Computed values

Crystal  Symmetry  experimental value  Method  Result
monoclinic Ca4RuSn  C2/c  -  r²SCAN  Ru 4d orbital occupancy per atom 8.0; occupied Ru 4d band centre relative to EF -1.57 eV; Sn 5s orbital occupancy per atom 1.7; occupied Sn 5s band centre relative to EF -7.19 eV; Sn 5p orbital occupancy per atom 4.4; occupied Sn 5p band centre relative to EF -1.70 eV
CoRhAs  F-43m  CoRhAs (Pnma): volume 12.99 Å³/atom (diffraction)  r²SCAN  average volume per atom 14 Å³/atom
monoclinic C13H17NO3  Cc  -  r2SCAN+rVV10  me* at 18° from [10−1] 4.1 m₀; me* along b 8.1 m₀; me* at 8° from [101] 18 m₀
tetragonal CuZnGa4  I4/mcm  -  r²SCAN  rigidity modulus 42.0 GPa; modulus of elasticity in tension 108 GPa; Poisson's ratio 0.28; volumetric mass density 7.06 g/cm3; B 80.3 GPa; universal anisotropy index (5G_V/GR + KV/KR − 6) 0.24
La2Pt5Cu5  Pmmm  -  r²SCAN  average interband ε₂ between 800 and 2500 nm 32
Sc2HfO2  Immm  -  HSE06  lowest optical phonon frequency at Γ (imaginary shown as negative) 84.09 cm-1
tetragonal TaIrRhAl  I-4m2  -  HSE06  E_form -1.0 eV per atom
BiAsO4  P21/c  -  r²SCAN  mean phonon frequency ⟨ω⟩ for Bi atoms 89 cm-1; mean phonon frequency ⟨ω⟩ for As atoms 324 cm-1; mean phonon frequency ⟨ω⟩ for O atoms 434 cm-1